First-principles data

Compound & Symmetry & System & measured & Method & Remark & Volume [Å³ per atom] \\
\hline
InAu$_2$Sb & R$\bar{3}$m, No. 166 & - & - & LDA & doubtful: it relaxed to a cell whose proportions differ from the given one's by over 8% & 21.5 \\
PbCuNiF$_6$ & C2/c, No. 15 & - & - & r²SCAN+U & - & 14.2 \\
polar orthorhombic ZrO$_2$ & - & (010) in-plane biaxial strain of +0.5% & unstrained ZrO2 (Pca21): volume = 11.28 Å³/atom (diffraction) & PBEsol & - & 11.3 \\
K$_2$Mn$_3$Se$_4$ & Ibam, No. 72 & - & - & r²SCAN+rVV10 & - & 25.8 \\